First-principles data

r²SCAN+D3(BJ) gives ReW2SSe5 (space group Cm) ((001)-plane biaxial strain: -3%) a calculated band gap Eg of 0.00 eV.
HSEsol gives AlSb (space group F-43m) (-1% biaxial strain in the (111) plane) a calculated band gap Eg of 1.62 eV. Experiment gives unstrained AlSb (F-43m) a band gap of 1.65 eV (indirect).
GW (G0W0@r²SCAN) predicts that Sr2Hf7O16 (strontium hafnium oxide) (space group R-3) has a calculated band gap Eg of 6.69 eV.
DFT-r2SCAN gives the Ca-Ir-Zn compound Ca3IrZn2 (space group Pnma) a calculated band gap Eg of 0.00 eV.
DFT-HSE06 gives Tl4SeS (space group C2/m) a calculated band gap Eg of 0.00 eV.
r²SCAN+U+rVV10 predicts that CsYCoCl6 (cesium yttrium cobalt chloride) (space group C2) has a calculated band gap Eg of 3.51 eV.
r²SCAN+U+rVV10 predicts that CoTeO4 (space group P2/m) has a calculated band gap Eg of 1.24 eV. Experimentally, CoTeO4 (dirutile-type monoclinic, P21/c) has a band gap of 2.42 eV (optical absorption spectroscopy).
G0W0 with spin-orbit coupling predicts that AgAl3P2Te2 (space group P-4m2) has a calculated band gap Eg of 1.60 eV.
DFT-HSE06 gives Rb2HfSb2O6 (space group C2/m) a calculated band gap Eg of 4.12 eV.
DFT-r2SCAN predicts that Sr4CaH10 (strontium calcium hydride) (space group R-3m) has a calculated band gap Eg of 1.05 eV.
DFT-HSE06 gives RhPS (space group P213) a calculated band gap Eg of 2.25 eV.
DFT-PBEsol gives TiHf5NiPt (space group Pmm2) a calculated band gap Eg of 0.00 eV.
r²SCAN+rVV10 gives SiTeSe (space group P21/c) a calculated band gap Eg of 1.67 eV.
DFT-HSE06 gives RbBeP (rubidium beryllium phosphide) (space group P-6m2) (constrained to the RbBeAs lattice) a calculated band gap Eg of 1.76 eV.
DFT-HSE06 gives CsVIO6 (space group P312) a calculated band gap Eg of 2.95 eV.
DFT-HSE06 gives ScGaAl2N4 (scandium gallium aluminum nitride) (space group Cmmm) (at a pressure of 12 GPa) a calculated band gap Eg of 3.47 eV.
DFT-r2SCAN gives tetragonal copper nitroprusside (CuFeN6OC5) a calculated band gap Eg of 1.90 eV.
DFT-HSE06 predicts that Sn5SeS4 (space group I4/mmm) has a calculated band gap Eg of 0.00 eV. Experimentally, SnS0.8Se0.2 (alloy, orthorhombic, Pnma) has a smallest direct gap of 1.2 eV (film, UV-Vis transmission).
DFT-r2SCAN gives AgSnVO5 (silver tin vanadium oxide) (space group C2/c) a calculated band gap Eg of 1.62 eV.
DFT-HSE06 gives Mg6NiCoO8 (magnesium nickel cobalt oxide) (space group P4/mmm) a calculated band gap Eg of 4.45 eV.
DFT-HSE06 predicts that Ba2ErCu3O6 (barium erbium copper oxide) (space group P4/mmm) (remark: 4f levels left out) has a calculated band gap Eg of 2.41 eV.
DFT-r2SCAN predicts that TaV3Ge8 (tantalum vanadium germanide) (space group Immm) has a calculated band gap Eg of 0.00 eV.
r²SCAN+U gives LiNbO3-type TiZnO3 a calculated band gap Eg of 3.34 eV. In the lab, TiZnO3 (R-3) shows a band gap of 3.06 eV.
HSE06+D3 predicts that AuBr3 (gold bromide) (space group P-1) (at a pressure of 4.5 GPa) has a calculated band gap Eg of 1.41 eV.
DFT-HSE06 gives Ca2HfTaSb4 (calcium hafnium tantalum antimonide) (space group P2/m) a calculated band gap Eg of 0.00 eV.
DFT-HSE06 gives AgAuAs2Te2 (space group P21) (remark: without spin-orbit coupling) a calculated band gap Eg of 0.06 eV.
r²SCAN+U predicts that AcCr4Am3O12 (actinium chromium americium oxide) (space group Pm) has a calculated band gap Eg of 0.33 eV.
DFT-HSE06 gives K3ZnH5 (potassium zinc hydride) (space group I4/mcm) a calculated band gap Eg of 4.81 eV.
DFT-HSE06 gives the Ni-Pd-Pt-Sn compound Ni2PdPtSn2 (space group P4mm) a calculated band gap Eg of 0.00 eV.
vdW-DF2 predicts that Ge2Hg2STe3 (space group P4/mmm) (constrained to the Ge2Sn2STe3 lattice) has a calculated band gap Eg of 0.00 eV.
DFT-r2SCAN predicts that Pt8Ge (space group I4/mmm) has a calculated band gap Eg of 0.00 eV.
DFT-r2SCAN predicts that Ca2NiIn (space group P4/mmm) has a calculated band gap Eg of 0.00 eV.